Simulation summary

r2SCAN+U predicts that Br6 Ce2 Rb1 in C2/c has a V/N of 40.7 Å³ per atom.
r²SCAN gives Li1 O2 Ru1 in C2/m a V/N of 9.2 Å³ per atom.
r²SCAN predicts that VCu2Zn in I4/mmm has a V/N of 12.6 Å³ per atom.
r²SCAN predicts that Mg1 Rh3 Zr2 in P4/mmm has a V/N of 16.9 Å³ per atom.
r²SCAN gives BeZnGe2As4 in I-4 a V/N of 21.1 Å³ per atom.
r²SCAN gives Co3 Fe4 in R3m a V/N of 11.4 Å³ per atom.
r2SCAN+rVV10 predicts that La2PdAg2Bi4 in P21/m has a V/N of 26.4 Å³ per atom.
PBEsol gives Th3P4-type Hf$_3$N$_4$ a V/N of 10.5 Å³ per atom. Measurements on it find a volume of 10.75 Å³/atom (diffraction).
r²SCAN predicts that Ba3 O2 P2 S6 in P$\bar{3}$m1 has a V/N of 24.7 Å³ per atom.
HSE06 predicts that C5 N1 Ti3 V3 in P4/mmm has a V/N of 9.2 Å³ per atom.
r²SCAN gives Cu1 La4 Rh3 in Pmm2 a V/N of 24.0 Å³ per atom.
rVV10 predicts that C4H10Se in P1 (+0.5% biaxial strain in the (010) plane) has a V/N of 9.3 Å³ per atom.
r²SCAN predicts that Fe5 Ge3 Mn1 in P$\bar{3}$1m has a V/N of 12.6 Å³ per atom.
r2SCAN+rVV10 predicts that C$_{22}$H$_{18}$Br$_4$O$_4$ in C2/m has a V/N of 10.8 Å³ per atom. In the lab, it shows a volume of 11.20 Å³/atom (100 K, diffraction).
r2SCAN+rVV10 predicts that C14H12N2O in P-1 has a V/N of 9.0 Å³ per atom.
r²SCAN predicts that Al2 Ge1 in P$\bar{4}$m2 has a V/N of 22.5 Å³ per atom.
r2SCAN+rVV10 predicts that MgSb5 in C2/m has a V/N of 29.2 Å³ per atom.
BEEF-vdW predicts that Hg1 O2 in Pa$\bar{3}$ (at 10 gigapascals) has a V/N of 13.5 Å³ per atom. When Hg1 O2 (Pbca) at ambient pressure is measured, the volume is 14.62 Å³/atom (diffraction).
r²SCAN predicts that Co2NiSi in P4/mmm has a V/N of 10.7 Å³ per atom.
r²SCAN predicts that C9 Li1 Nb12 O6 in C2/m has a V/N of 11.6 Å³ per atom.
r²SCAN gives Al1 Cu1 Ni1 Zr1 in F$\bar{4}$3m a V/N of 14.5 Å³ per atom.
PBEsol predicts that Y3ScGa2Se6 in Cm (+1.6% biaxial strain in the (100) plane) has a V/N of 23.6 Å³ per atom.
r2SCAN+rVV10+SOC gives Pt1 S3 Te1 Zr1 in P3m1 a V/N of 23.0 Å³ per atom.
r²SCAN gives F2 Fe2 O1 Pb2 S2 in I4/mmm a V/N of 16.5 Å³ per atom.